Cr1 W1 (Imma, no. 74)
functional: PBEsol
D(E) averaged from about 0.2 eV below to about 0.2 eV above EF: 0.611 states/eV per atom
average Fermi velocity: 5.300 10⁵ m/s

Au2 Ga1 Sb1 (R3m, no. 160)
functional: r2SCAN-L
D(E) averaged from about 0.2 eV below to about 0.2 eV above EF: 0.361 states/eV per atom
average Fermi velocity: 9.749 10⁵ m/s

χ-WCo3, uniaxial strain ∥ [0001]: -3%, transverse dimensions constant
functional: r2SCAN
D(E) averaged from about 0.2 eV below to about 0.2 eV above EF: 0.579 states/eV per atom
spin polarization ratio near the Fermi energy: 1.61 %
largest atomic spin magnetic moment: 0.503 Bohr magnetons
strain energy: 13.48 meV/atom
stress along the uniaxial loading direction (positive for tension): -13.40 GPa

UGe2 (Cmmm)
functional: PBEsol
D(E) averaged from about 0.2 eV below to about 0.2 eV above EF: 1.677 states/eV per atom
spin polarization ratio near the Fermi energy: 55.21 %
largest atomic spin magnetic moment: 1.363 Bohr magnetons
experiment: ordered moment = 1.5 μB (orthorhombic, single crystal, for U)

C4 Mo1 Ta2 W1 (Pmm2, no. 25)
functional: PBEsol
D(E) averaged from about 0.2 eV below to about 0.2 eV above EF: 0.536 states/eV per atom
Hill shear modulus: 197.6 GPa
Young's modulus (Voigt–Reuss–Hill average): 498.0 GPa
Voigt-Reuss-Hill Poisson ratio ν_VRH: 0.260
longitudinal sound speed in the polycrystalline material: 6.764 km s⁻¹
S-wave velocity of the polycrystalline material: 3.852 km s⁻¹

Mo1 Ni1 O3 (R-3, no. 148), (0001)-plane biaxial strain: -1%
functional: r2SCAN
D(E) averaged from about 0.2 eV below to about 0.2 eV above EF: 0.283 states/eV per atom
spin polarization ratio near the Fermi energy: 79.14 %
largest atomic spin magnetic moment: 1.479 Bohr magnetons
strain energy: 2.050 meV/atom
average in-plane normal stress (+ tensile, − compressive): -3.333 GPa

Co1 Pd1 Si1 (F-43m, no. 216)
functional: SCAN
D(E) averaged from about 0.2 eV below to about 0.2 eV above EF: 0.504 states/eV per atom
average Fermi velocity: 5.577 10⁵ m/s

Cr1 H5 Ti1 (Immm, no. 71)
functional: r2SCAN+rVV10
D(E) averaged from about 0.2 eV below to about 0.2 eV above EF: 0.236 states/eV per atom
largest atomic spin magnetic moment: 2.615 Bohr magnetons

ZrAuCu2 (Pmm2), on the lattice of ZrAuAg2
functional: HSE06
D(E) averaged from about 0.2 eV below to about 0.2 eV above EF: 0.534 states/eV per atom
average Fermi velocity: 5.037 10⁵ m/s

As1 Ge1 Ni5 (P4/mmm, no. 123)
functional: PBEsol
D(E) averaged from about 0.2 eV below to about 0.2 eV above EF: 0.597 states/eV per atom
Hill shear modulus: 66.26 GPa
Young's modulus (Voigt–Reuss–Hill average): 178.8 GPa
elastic stiffness constant C11: 277.4 GPa
elastic stiffness constant C12: 135.0 GPa
elastic stiffness constant C13: 179.1 GPa

Ir4 N1 (Pm-3m, no. 221), fixed Co4N cell
functional: r2SCAN
D(E) averaged from about 0.2 eV below to about 0.2 eV above EF: 0.850 states/eV per atom

Cu1 Ni1 Ru1 Ta1 (Pmmm, no. 47)
functional: HSE06
D(E) averaged from about 0.2 eV below to about 0.2 eV above EF: 0.139 states/eV per atom

C1 Ge1 Si1 (I-4m2, no. 119), (001)-plane biaxial strain: -1.5%
functional: OFR2
D(E) averaged from about 0.2 eV below to about 0.2 eV above EF: 0.193 states/eV per atom

Zr2Sn (P4/nmm), on the lattice of Zr2Ge
functional: PBEsol
D(E) averaged from about 0.2 eV below to about 0.2 eV above EF: 0.568 states/eV per atom
Hill shear modulus: 42.36 GPa
Young's modulus (Voigt–Reuss–Hill average): 117.9 GPa
elastic stiffness constant C11: 197.1 GPa
elastic stiffness constant C12: 188.0 GPa
elastic stiffness constant C13: 133.2 GPa

Al1 Ge1 Hf2 Si1 (Imm2, no. 44)
functional: r2SCAN
D(E) averaged from about 0.2 eV below to about 0.2 eV above EF: 0.356 states/eV per atom

B2 Mo1 O6 Sn1 (R-3, no. 148)
functional: OFR2
D(E) averaged from about 0.2 eV below to about 0.2 eV above EF: 0.403 states/eV per atom
spin polarization ratio near the Fermi energy: 100 %
largest atomic spin magnetic moment: 1.741 Bohr magnetons

C2 Ge2 Sn1 (Imm2, no. 44)
functional: PBEsol
D(E) averaged from about 0.2 eV below to about 0.2 eV above EF: 0.295 states/eV per atom

MoAlO4 (Cmmm)
functional: r2SCAN+rVV10
D(E) averaged from about 0.2 eV below to about 0.2 eV above EF: 0.203 states/eV per atom

Bi1 In1 Te3 (R3m, no. 160)
functional: r2SCAN
D(E) averaged from about 0.2 eV below to about 0.2 eV above EF: 0.563 states/eV per atom

Cu5 Ni1 Pt4 (P4/mmm, no. 123), (001)-plane biaxial strain: +2%
functional: vdW-DF-cx
remark: doubtful
D(E) averaged from about 0.2 eV below to about 0.2 eV above EF: 1.094 states/eV per atom
spin polarization ratio near the Fermi energy: -17.83 %
largest atomic spin magnetic moment: 0.239 Bohr magnetons

Mo1 Nb2 V3 (R-3m, no. 166)
functional: OFR2
D(E) averaged from about 0.2 eV below to about 0.2 eV above EF: 0.793 states/eV per atom

As1 Rh4 Zn3 (I4/mmm, no. 139)
functional: MS-B86bl
D(E) averaged from about 0.2 eV below to about 0.2 eV above EF: 0.260 states/eV per atom

Ga5 Ir1 Nb1 (P4/mmm, no. 123)
functional: LDA
D(E) averaged from about 0.2 eV below to about 0.2 eV above EF: 0.489 states/eV per atom

YTaGe (P4/nmm)
functional: BEEF-vdW
remark: doubtful: the average over energy may be far from the value at the Fermi level itself, and can even change the other way
D(E) averaged from about 0.2 eV below to about 0.2 eV above EF: 0.976 states/eV per atom